BiMnGaO5 (Pbam)
functional: r2SCAN+U
largest atomic moment: 2.60 μB
magnetisation: 0.00 T
lead of parallel spins over the best other order: -5 meV per magnetic atom

Fe2Ge3O8 (P4_32_12)
functional: r2SCAN+U
largest atomic moment: 3.32 μB
magnetisation: 0.00 T
lead of parallel spins over the best other order: -15 meV per magnetic atom

Mn2Si (Cmcm)
functional: r2SCAN
largest atomic moment: 3.51 μB
magnetisation: 1.47 T
size of the spin polarisation at Fermi level: 28 %

Ti4GaSn (P-6m2)
functional: r2SCAN
largest atomic moment: 0.39 μB
magnetisation: 0.10 T
size of the spin polarisation at Fermi level: 37 %

InWO4 (Cmmm)
functional: r2SCAN+U
remark: the magnetic order is undecided
largest atomic moment: 0.45 μB
magnetisation: 0.16 T
lead of parallel spins over the best other order: 0.0 meV per magnetic atom

GeRu2O7 (C2/c)
functional: r2SCAN+U
largest atomic moment: 1.27 μB
magnetisation: 0.00 T
lead of parallel spins over the best other order: -315 meV per magnetic atom

PtTiF4 (P4/nmm)
functional: r2SCAN+U
remark: the magnetic order is undecided
largest atomic moment: 0.65 μB
magnetisation: 0.09 T
size of the spin polarisation at Fermi level: 17 %
lead of parallel spins over the best other order: 0.0 meV per magnetic atom

Y8CN3 (R-3m)
functional: r2SCAN
largest atomic moment: 0.16 μB
magnetisation: 0.00 T
size of the spin polarisation at Fermi level: 0.00 %
lead of parallel spins over the best other order: -8 meV per magnetic atom

Ra2CeOsO6 (P6_3/mmc)
functional: r2SCAN
largest atomic moment: 0.57 μB
magnetisation: 0.00 T
lead of parallel spins over the best other order: -6 meV per magnetic atom

CuFeO2 (I-42d)
functional: r2SCAN+U
largest atomic moment: 3.69 μB
magnetisation: 0.00 T
lead of parallel spins over the best other order: -214 meV per magnetic atom
experiment: CuFeO2 (delafossite, rhombohedral, R-3m): saturation moment per atom = 1.25 μB (powder, in a saturating field, 8 K, pulsed-field magnetization); CuFeO2 (R-3m): ordered moment = 4.4 μB (for Fe, by neutron diffraction)

MgNi3O4 (I4/mmm)
functional: r2SCAN+U
largest atomic moment: 1.67 μB
magnetisation: 0.00 T
lead of parallel spins over the best other order: -106 meV per magnetic atom

CeOs2Si2 (I4/mmm)
functional: r2SCAN
largest atomic moment: 0.80 μB
magnetisation: 0.13 T
size of the spin polarisation at Fermi level: 41 %
lead of parallel spins over the best other order: 17 meV per magnetic atom